Simulation summary

monoclinic barium bismuthate in C2/m, at 12 GPa | PET-OMat-S (machine-learned potential) | mean atomic volume: 15.7 Å³/atom [measured: BaBiO3 (C2/m) at ambient pressure: volume = 16.42 Å³/atom (diffraction)]
ZnAgLa4 in P4/mmm | r2SCAN meta-GGA | unscreened intraband plasma energy: 3.66 eV | smallest eigenvalue of the unscreened plasma frequency tensor: 2.84 eV | lowest plasmon excitation energy: 11.00 eV | −ε′/ε″ (633 nm): 0.31 | αs (opaque sample): 37 % | visible light transmittance of a 10 nm film: 24 %
AlNa2H5 in P4/mmm | r2SCAN meta-GGA | computed E_gap: 2.46 eV
bismuth niobate in I41/a | r2SCAN meta-GGA | per-atom electron population of the occupied O(2p) states: 4.9 | band center ε_2p − E_VBM of occupied O states: -2.85 eV